Calculated properties

hybrid DFT (HSE06) gives LuPbO2F (Pnma) a calculated band gap of 3.82 eV. DFT-PBE gives PrCr2Al9 (P6/mmm) a lattice constant a of 8.368 Å and a lattice constant c of 3.534 Å. Measurements on HgY (Pm-3m) find a volume of 24.92 Å³/atom (diffraction). DFT-PBEsol gives HgY (Pm-3m) (remark: doubtful) a volume of 24.6 Å³/atom. Experiment gives Ag (P63/mmc) a = 2.886, c = 10 Å (diffraction). Experiment gives Ag (Fm-3m) a density of 10.5 g/cm³ (bulk). DFT-PBEsol gives 4H-Ag (P6_3/mmc) (relaxed from P63/mmc) a density of 10.75 g/cm³, a mean distance to the nearest neighbour of 2.863 Å, a lattice constant a of 2.872 Å, a lattice constant c of 9.335 Å and a shortest distance from Ag to another atom of 2.863 Å.